DFT results

orthorhombic KH2AsO4 by r2SCAN+rVV10 => calculated band gap 4.83 eV
tetragonal LuNi4P2 [P4_2/mnm] by r2SCAN => calculated band gap 0.00 eV; vs observed: band gap 0 eV (a metal, no gap)
monoclinic Rb2AuNbS4 [P2_1/m] by HSE06 => calculated band gap 2.39 eV
trigonal Cu3AlS4 [P3m1] by HSE06 => calculated band gap 0.00 eV
HgF2 [I-4m2] by HSE06 => calculated band gap 1.18 eV
InPaO4 [P2/c] by DD-r2SCANH with spin-orbit coupling => calculated band gap 5.00 eV
stishovite (SiO2) [P42/mnm], +2% uniaxial strain along [100], other dimensions held by GW (G0W0 from PBE) => calculated band gap 8.06 eV; vs observed: unstrained SiO2 (P42/mnm): optical gap 8.75 eV (single crystal, 290 K, optical absorption threshold)
cubic KTaO3 [Pm-3m], at a pressure of 20 GPa by GW (G0W0 from PBE) => calculated band gap 3.57 eV; vs observed: KTaO3 (cubic perovskite, Pm-3m) at ambient pressure: band gap 3.57 eV (electroreflectance)
TiTaWCo9 [P3m1], +2.4% uniaxial strain along [0001] by r2SCAN => calculated band gap 0.00 eV
Cs2CaSnBr6 [Fm-3m] by G0W0 with spin-orbit coupling => calculated band gap 5.05 eV
A-type Pr2O3 [P-3m1] by r2SCAN (remark: 4f levels left out) => calculated band gap 4.19 eV; vs observed: band gap 3.8 eV (hexagonal)
monoclinic In4AlGaSe3S3 [Cm], +2% biaxial strain parallel to (001), zero out-of-plane strain by HSE06@PBE => calculated band gap 1.81 eV
hexagonal W3MoS8 [P-6m2], [0001]–[11-20] shear strain: +3.6% by vdW-DF-cx => calculated band gap 0.83 eV; vs observed: Mo0.25W0.75S2 (alloy, P63/mmc): band gap 2.27 eV (1 layer, 300 K, scanning tunnelling spectroscopy)
CsI [Fm-3m] by r2SCAN => calculated band gap 4.56 eV; vs observed: CsI (Pm-3m): band gap 6.2 eV
tetragonal Pb2ZnSe2Te [I4/mmm] by SCAN => calculated band gap 0.00 eV
monoclinic SnSiO4 [P2_1], ε_biax = +0.5% in the (010) plane by HSE06@PBE => calculated band gap 4.21 eV
zinc-blende CdSe [F-43m] by PBEsol => calculated band gap 0.45 eV; vs observed: band gap 1.7 eV (zincblende, 300 K)
trigonal HgZnSe2 [P3m1] by HSE03 => calculated band gap 0.64 eV
rhombohedral LiCu3Te2 [R-3m] by HSE06 => calculated band gap 1.43 eV
monoclinic ThPN [P2_1/m] by HSE06 => calculated band gap 0.00 eV
orthorhombic NaHgCl3 [Pnma] by r2SCAN+rVV10 => calculated band gap 3.10 eV
rhombohedral BaTiO3, at a pressure of 7.5 GPa by PBEsol+SOC => calculated band gap 1.94 eV; vs observed: BaTiO3 (tetragonal, P4mm) at ambient pressure: band gap 3.2 eV (approximate)
NaLi3TiSe4 [P-43m] by HSE06 => calculated band gap 3.15 eV
NaSrAs [Pnma] by GW (G0W0 from r2SCAN) => calculated band gap 2.10 eV
orthorhombic Cs3AuPb2Ge2 [Pmmn] by r2SCAN+rVV10 => calculated band gap 0.82 eV
cubic BN by GW (G0W0 from PBE) => calculated band gap 6.05 eV; vs observed: band gap 6.4 eV (zincblende, 300 K, indirect)
orthorhombic Sr5CaSn3 [Imm2] by PBE => calculated band gap 0.51 eV
orthorhombic As2O3 [Fdd2] by HSE06 => calculated band gap 4.78 eV; vs observed: As2O3 (phase not stated): band gap 4.0 eV
tetragonal Li2CaAu4 [I4/mmm] by r2SCAN => calculated band gap 0.00 eV
trigonal WMoS4 [P-3m1], ε_biax = +1% in the (0001) plane by HSE06@PBE => calculated band gap 1.26 eV; vs observed: unstrained WMoS4 (alloy, P63/mmc): band gap 1.4 eV (photoluminescence at ambient conditions)
orthorhombic BaUOsO7 [Cmcm] by r2SCAN+rVV10 => calculated band gap 0.51 eV
BaSnGeF [P4/nmm] by r2SCAN+rVV10 => calculated band gap 0.00 eV